Formula	Symmetry	Case	lab value	Method	Remark	Result
monoclinic AgYSrS3	#11	-	-	r2SCAN meta-GGA	-	bandgap pressure coefficient αP -37.5 meV/GPa; computed band-gap deformation potential dE_g/d ln V 2.02 eV; computed volume deformation potential of the minimum direct band gap 1.82 eV; bulk modulus of elasticity 53.9 GPa
hexagonal AlCdY	#194	-	-	DFT (PBEsol)	-	atomic volume 22.1 Å³/atom
tetragonal HfGeO4	#88	uniaxial strain ∥ [100]: +1.2%	-	DFT (PBEsol)	-	computed minimum vertical band gap 4.186 eV
cryolite-type YNa3Cl6	-	-	-	r2SCAN meta-GGA	-	shear modulus μ 11 GPa; Young modulus 28 GPa
tetragonal ordered Cd0.2Hg0.4Zn0.4S	#119	-	-	MACE-MPA-0 (machine-learned potential)	-	wavenumber of the lowest-lying optical phonon at the Brillouin zone centre (negative if imaginary) 26.55 cm^-1
hexagonal Ba5Re3O18N	#185	-	-	r2SCAN meta-GGA	-	effective mass of electrons in the (001) plane 13 m₀; c-axis electron effective mass 23 m₀
tetragonal ordered LaPt2Sn1.5Ge0.5	#115	-	-	r2SCAN meta-GGA	-	La 5d contribution to N(EF) in states per eV per La atom 0.80; La 4f contribution to N(EF) in states per eV per La atom 0.11; Pt 5d contribution to N(EF) in states per eV per Pt atom 0.32; Sn 5s contribution to N(EF) in states per eV per Sn atom 0.050; Sn 5p contribution to N(EF) in states per eV per Sn atom 0.44; Ge 4s contribution to N(EF) in states per eV per Ge atom 0.087
cubic double perovskite ReZnBa2O6	-	-	-	r2SCAN meta-GGA	-	Re–O nearest-neighbor distance 1.93 angstrom; Zn–O nearest-neighbor distance 2.13 angstrom; Ba–O nearest-neighbor distance 2.87 angstrom
rhombohedral Cu5W	#155	-	-	SevenNet-0 (machine-learned potential)	-	enthalpy of formation 0.28 eV atom⁻¹
monoclinic SnZn2Ni8	#12	-	-	r2SCAN meta-GGA	-	Zn-site Vzz -1.21 ×10²¹ V/m²; Zn quadrupolar asymmetry parameter ηQ 0.49; Zn NQCC (absolute value) 3.56 MHz; highest Zn NQR frequency 1.02 MHz; Sn-site Vzz -2.09 ×10²¹ V/m²; Sn quadrupolar asymmetry parameter ηQ 0.86
hexagonal Cs2W3O12Te	#173	-	-	PBE+D3	-	computed direct gap Eg^dir 2.87 eV
BaAu5Ga3	Cmcm	-	-	r2SCAN meta-GGA	-	ρλ product along the least favorable axis 28.1 ×10⁻¹⁶ Ω m²
monoclinic Ru3La6Te	#11	-	-	r2SCAN meta-GGA	-	5d orbital population per La atom (occupied states) 2.1; centroid of the occupied La 5d PDOS (EF = 0) -1.87 eV; 4f orbital population per La atom (occupied states) 0.2; centroid of the occupied La 4f PDOS (EF = 0) -1.74 eV; 4d orbital population per Ru atom (occupied states) 7.4; centroid of the occupied Ru 4d PDOS (EF = 0) -1.91 eV
monoclinic SnGaBa2	#11	-	-	r2SCAN meta-GGA	-	distance to the convex hull 45 meV per atom; E_coh 3.22 eV atom⁻¹; volumetric mass density 5.05 g/cc; energy of formation including the spin-orbit interaction -0.677 eV atom⁻¹
triclinic HgAg2Br2I2	#1	-	-	r2SCAN+SOC	-	me* 0.28 m₀
BaRu2P2	I4/mmm	-	-	r2SCAN meta-GGA	-	D(EF) 0.32 per eV per atom
trigonal Zr3C2H	#164	-	-	r2SCAN meta-GGA	-	enthalpy of formation -0.84 eV atom⁻¹
monoclinic Y2La3Si2O12	#12	-	-	HSEsol	-	computed VBM–CBM gap 0.00 eV
triclinic V2CuF12	#2	-	-	r2SCAN+rVV10	-	distance to the convex hull 0.0 meV per atom; E_coh 4.39 eV atom⁻¹; volumetric mass density 3.64 g/cc
monoclinic Ga2S3	Cc	interstitial Ga	-	r2SCAN with HSE06 band edges	further charges may be stable	E_ZPL (hole capture, initial charge +2) 1.49 eV; Franck–Condon shift for hole capture at charge +2 0.80 eV; average phonon energy for hole capture in charge state +2 32 meV; Huang–Rhys factor S (lower bound, hole capture, q = +2) 25.2; classical hole capture barrier (q = +2) 0.15 eV; peak photon energy emitted if hole capture by the +2 charge state is radiative 0.69 eV
orthorhombic BaSi	#63	-	volume 30.97 Å³/atom (diffraction)	r2SCAN meta-GGA	-	atomic volume 31.6 Å³/atom
ZrZn5	Cmmm	-	-	DFT (PBEsol)	-	computed VBM–CBM gap 0.00 eV
trigonal Zn3Hg3SSe5	#156	biaxial ε∥ = +3.6%, (0001) plane	-	GAM	-	atomic volume 29.5 Å³/atom
tetragonal RuHf2Mg3	#123	-	-	HSE12+SOC	-	average DOS within approximately ±0.2 eV of the Fermi level 0.710 states/eV per atom